Computed values

We ran r²SCAN+SOC on electrons in MgCdSi2P4 (I-4) and found that its highest power factor over relaxation time (300 K) is 7.3 ×10¹⁰ W/(m K² s), its highest power factor over relaxation time (600 K) is 24 ×10¹⁰ W/(m K² s) and its highest power factor over relaxation time (900 K) is 46 ×10¹⁰ W/(m K² s). When CaI₂ (0001)/BaAgP (0001) is calculated with r²SCAN+rVV10 with HSE06 band edges, the valence offset (film less substrate) is -4.03 eV and the conduction offset (film less substrate) is -0.489 eV. When Ni₃O₄ (Cmmm, orthorhombic) ((001) in-plane biaxial strain of +1.5%) is calculated with GGA-PBEsol, the volume is 9.5 Å³/atom. We ran r²SCAN on KHgF₃ (Pm-3m, cubic) and found that its volume is 18.4 Å³/atom. Experiment gives KHgF3 (Cmmm) a volume of 17.15 Å³/atom (diffraction). We ran r²SCAN on Y₂CuZnAs₂O₂ (P-4m2, tetragonal) (T = 300 K) (remark: metallic, and in good metals electrons carry most of the heat; the lattice part leaves out scattering by electrons, so may be too high) and found that its lattice thermal conductivity is 4.2 W/(m K), its isotopically pure lattice thermal conductivity is 4.2 W/(m K), its lattice thermal conductivity in 100 nm grains is 3.3 W/(m K), its lattice thermal diffusivity is 1.9 mm²/s, its isochoric heat capacity is 2.19 MJ/(m³ K) and its heat capacity weighted anharmonic linewidth percent of frequency is 3.3. We ran r²SCAN on ScPd₄Zn₃ (R-3m, rhombohedral) and found that its plasma frequency is 5.64 eV, its rms Fermi velocity is 6.20 ×10⁵ m/s, its resistivity times mean free path is 9.96 ×10⁻¹⁶ Ω m², its lowest plasma frequency is 4.93 eV, its highest plasma frequency is 5.97 eV and its resistivity times mean free path along best axis is 9.07 ×10⁻¹⁶ Ω m². We ran HSE on Ba₂Sr₂AsSbCl₂ (P2/m, monoclinic) and found that its lowest optical phonon at the zone centre (negative if imaginary) is -44.70 cm⁻¹. We ran HSE on Cs2PdS2 (Cmc21) (-3.6% biaxial strain in the (100) plane) (remark: doubtful: two programs disagree under PBEsol) and found that its energy relative to the unstrained cell is 17.95 meV/atom. We ran r²SCAN+U on a (01-15)-oriented surface of BaNi₃V₂O₈(OH)₂ (R-3m, rhombohedral) (terminated by a half-occupied layer of Ni over 2 O and OH, from the bulk band edges) and found that its surface ionization energy is 5.92 eV. When a (100)-oriented surface of CuGe₂As₃ (Cc, monoclinic) is calculated with r²SCAN, the surface energy is 0.74 J/m2. When Cl at the O position (Cl_O) in TiGeO₄ (Cmmm, orthorhombic) (Wyck. 4h, x/a = 0.2, y/b = 0, z/c = 0.5) is calculated with r²SCAN with HSE06 band edges (remark: further charges may be stable), the transition level above valence band (+1/0) is 2.75 eV and the transition level below conduction band (+1/0) is 0.14 eV. When Hf₆PdC₄ (Cmcm, orthorhombic) is calculated with r²SCAN, the plasma frequency is 2.92 eV, the rms Fermi velocity is 4.15 ×10⁵ m/s, the resistivity times mean free path is 25.9 ×10⁻¹⁶ Ω m², the lowest plasma frequency is 1.57 eV, the highest plasma frequency is 3.97 eV and the resistivity times mean free path along best axis is 14.2 ×10⁻¹⁶ Ω m².